## Cu3Pt2 [R-3m], -1.2% biaxial strain in the (0001) plane
GGA-PBEsol results
minimum optical phonon frequency ω_min at the Γ point (imaginary modes negative): 45.70 cm-1

## scandium tantalate [P21/c]
PET-MAD-S 1.6+D3(BJ) (machine-learned potential) results
isotropic shear modulus μ (Hill approximation): 96.26 GPa
Hill Young's modulus EH: 249.3 GPa
ν_VRH: 0.295
speed of sound (longitudinal, polycrystalline): 6.972 km/s
aggregate shear-wave velocity VS: 3.760 km/s
θD^el: 549.1 K

## Fr5Rb3H8 [R-3m]
r2SCAN+rVV10 shifted to the HSE06 gap results
absorption threshold for vertical transitions at α = 1 μm⁻¹: 2.97 eV
theoretical absorption edge offset above Eg: 0.12 eV
absorption threshold for vertical transitions at α = 10 μm⁻¹: 3.71 eV
α_direct at λ = 589 nm: 0.00 per μm
maximum theoretical PV efficiency for a 0.5-micrometer-thick absorber (direct absorption only): 5.1 %

## sodium lutetium sulfide [R-3m], at 300 K
r²SCAN results
lattice thermal conductivity (κl) along [100]: 5.7 W/m-K
lattice thermal conductivity along [010]: 5.7 W/m-K
lattice part of the thermal conductivity along c: 2.4 W/m-K

## TaV2C2 [R-3m]
MACE-MPA-0 (machine-learned potential) results
formation enthalpy: -0.57 eV/atom

## Zn5Au [P-62m], -1.5% biaxial strain in the (0001) plane
MACE-MPA-0 (machine-learned potential) results
minimum optical phonon frequency ω_min at the Γ point (imaginary modes negative): 46.07 cm-1

## scandium metaphosphate [Cc]
HSE results
theoretical bandgap: 7.34 eV

## Ta2CTe2 [R-3m]
r2SCAN+rVV10 results
electric field gradient asymmetry η at the tellurium nucleus: 0.00

## neptunium diarsenide [P4/nmm]
r²SCAN results
ratio of absorption cross-section to particle volume for a small sphere suspended in water at wavelengths of 400 to 700 nm: 16 μm²/μm³
ratio of absorption cross-section to particle volume for a small sphere suspended in water at wavelengths of 700 to 1350 nm: 5.7 μm²/μm³

## VZn2BiO6 [P-1], N_O center, site 2i at 0.44 0.62 0.19
HSE results
E(+/0) - E_VBM: 0.52 eV
E_CBM - E(+/0): 3.53 eV
E(0/-) - E_VBM: 1.31 eV
E_CBM - E(0/-): 2.74 eV

## Pd2Ru2La3Ge4 [Immm]
r²SCAN results
Drude plasma frequency: 2.61 eV
root mean square (RMS) electron velocity on the Fermi surface: 3.11 ×10⁵ m/s
figure of merit ρ0λ: 24.4 ×10⁻¹⁶ Ω m²
lowest plasma frequency ωp: 2.42 eV
highest plasma frequency ωp in any direction: 2.86 eV
resistivity scaling figure of merit ρλ for the best axis: 20.4 ×10⁻¹⁶ Ω m²

## Sm3Sb5O12 [I-43m]
r²SCAN results
incompressibility K: 67.6 GPa

## orthorhombic magnesium germanium nitride [Pna21], Ge_i center
r2SCAN with HSE06 band edges results
E(2+/0) - E_VBM: 2.90 eV
E_CBM - E(2+/0): 1.24 eV

## Al3Ga4Mo2 [C2/m]
r²SCAN results
R at λ = 450 nm: 50 %
R at λ = 550 nm: 49 %
R at λ = 633 nm: 47 %
R at λ = 650 nm: 47 %

## In3AgSb2Te2 [P-4m2], Cu_i center
a hydrogen-like model (on r2SCAN+rVV10's band mass) results
remark: a hydrogen-like estimate
donor ionisation energy (EC − ED): 0.00 eV
depth ΔE of the deepest defect level from the closer of Ec and Ev: 0.00 eV

## PdTlCsSe2 [Imm2]
TASK results
electron effective mass m*: 0.67 m_e

## GaRu4Sc5 [P4/mmm]
r²SCAN results
compression modulus: 132 GPa

## bismuth arsenate [I41/a], electrons
HSE06 with spin–orbit coupling results
maximum S²σ/τ at 300 K: 14 ×10¹⁰ W/(m K² s)
maximum S²σ/τ at 600 K: 33 ×10¹⁰ W/(m K² s)
maximum S²σ/τ at 900 K: 46 ×10¹⁰ W/(m K² s)

## GaY8Ge3Se4 [R-3m]
r2SCAN+rVV10 results
abs(CQ) for Ge: 20.3 MHz
highest Ge NQR frequency: 3.36 MHz

## BaP4O11 [P21/c]
r²SCAN results
mean phonon frequency ⟨ω⟩ for Ba atoms: 99 cm-1
mean phonon frequency ⟨ω⟩ for P atoms: 632 cm-1
mean phonon frequency ⟨ω⟩ for O atoms: 520 cm-1

## AlRh7 [Fm-3m]
r²SCAN results
remark: metallic, and in good metals electrons carry most of the heat
Wiedemann–Franz estimate of κe at T = 300 K: 90 W/m-K
B/G: 1.87
longitudinal speed of sound: 6.31 km/s
transverse sound velocity: 3.52 km/s
average sound velocity: 3.92 km/s
Debye temperature θD: 489 K
κ_min: 1.3 W/m-K

## tetragonal zinc fluoride
r²SCAN results
slope of ω(P) for the highest-energy phonon: 7.3 cm-1/GPa
Grueneisen coefficient of the highest-lying vibrational mode: 1.63
min. Grüneisen γ (modes ≥ 50 cm-1): -15.4
volumetric elastic modulus: 116 GPa
experimental value: bulk modulus = 105 GPa

## TmCs3F6 [P-1]
r²SCAN results
remark: 4f levels left out
energy above the convex hull: 0.0 meV atom⁻¹
calculated density: 4.86 g/cc

## TiGe3O8 [C2/m]
LMBJ results
theoretical bandgap: 3.37 eV

## ceria (CeO2), on the r2SCAN structure
r2SCAN's gap plus its shift to 300 K, by r2SCAN's harmonic phonons, and in part a learned potential's expansion of a structure that it relaxed and DFT didn't results
theoretical bandgap: 1.75 eV
experimental value: band gap = 3.2 eV (fluorite, single crystal, UV-visible absorption)

## Mn3Tl2Te6(1 3 1) slab [C2/m]
r²SCAN results
surface energy σ: 0.24 J/m^2

## Fd-3m Si(111) on Cmcm InVO4(010)
r2SCAN+rVV10 results
closest atomic contact across the interface: 1.69 Å

## Pa2H2SeS [P-3m1]
r²SCAN results
avg. Im ε_inter for λ from 800 to 2500 nm: 25

## BaBi2O7B2 [P63/m]
r2SCAN+rVV10 results
net magnetic moment μ: 0.00 μ_B/atom

## RhLaGeO [P4/nmm]
r²SCAN results
La-site Vzz: 3.54 ×10²¹ V/m²
electric field gradient asymmetry η at the lanthanum nucleus: 0.00
abs(CQ) for La: 17.6 MHz
highest La NQR frequency: 3.77 MHz
Rh-site Vzz: 3.15 ×10²¹ V/m²
electric field gradient asymmetry η at the rhodium nucleus: 0.00

## L21 Co2MnSb
PBEsol+DMFT results
largest lasting magnetic moment of any d shell in the paramagnetic regime: 3.560 Bohr magnetons
instantaneous d-shell moment (maximum over sites): 3.702 Bohr magnetons

## Pt4Rh4Nb [I4/mmm]
r²SCAN results
modulus of rigidity: 133 GPa
elastic modulus: 345 GPa
Poisson ratio: 0.29
calculated density: 16.1 g/cc
incompressibility K: 275 GPa
universal elastic anisotropy (AU): 0.34